## NaIn2ClBr2 (I4/mmm)
GW (G₀W₀@r2SCAN) results
computed bandgap: 3.05 eV

## O6PuRb3Sr2 (No. 12)
r2SCAN+U results
magnetic moment per atom: 0.25 Bohr magnetons per atom

## Ca6Ge2O (No. 225)
r²SCAN results
Ge 4s electron count per atom (filled states): 1.7
band center ε_4s − E_VBM of occupied Ge states: -7.53 eV
Ge 4p electron count per atom (filled states): 4.4
band center ε_4p − E_VBM of occupied Ge states: -1.32 eV
O 2p electron count per atom (filled states): 5.4
band center ε_2p − E_VBM of occupied O states: -5.24 eV

## anatase-type tin dioxide
r²SCAN results
shear modulus μ: 55 GPa
Young modulus: 149 GPa
measured: SnO2 (P42/mnm): shear modulus 98 GPa (polycrystal, ultrasonic), Young's modulus 263 GPa (298 K)

## MgTiZn3 (No. 2)
r²SCAN results
product of resistivity and electron mean free path along the least favourable axis: 30.6 ×10⁻¹⁶ Ω m²

## Im-3m Mo(110) on P-3m1 PtTe2(0001)
r2SCAN+rVV10 results
W_sep: 2.07 J m-2
shortest interfacial contact distance: 2.66 angstrom
work function of the film minus that of the substrate: 0.205 eV

## MoNi14Rh (No. 38)
r²SCAN results
product of resistivity and electron mean free path along the least favourable axis: 18.4 ×10⁻¹⁶ Ω m²
transport spin polarisation: 9 %

## C (Fd-3m), O on C's site
HSE results
remark: another spin is within 0.1 eV
magnetic moment (q = 0): 0 μ_B

## Ga3SrY (No. 63)
r²SCAN results
density of states at the Fermi level: 0.52 per eV per atom

## Pt5Rh6Ta (No. 65)
r²SCAN results
colour parameter L*: 86
a* value: 2
yellowness (b*): 1
CIE 1976 a,b chroma: 3

## rubidium tellurite (Rb2TeO3) (No. 12)
r²SCAN results
remark: has imaginary modes; without LO-TO splitting
maximum zone-center phonon frequency (no LO-TO splitting): 776 cm⁻¹

## α-alumina, Cu_i–C_O complex
r²SCAN results
remark: C_O–Cu_i(+4) may not be converged; a level of C_O–Cu_i may be missing
association energy (C_O (q = +2) + Cu_i (q = +2) → (C_O–Cu_i) (q = +4), positive means attraction): 0.46 eV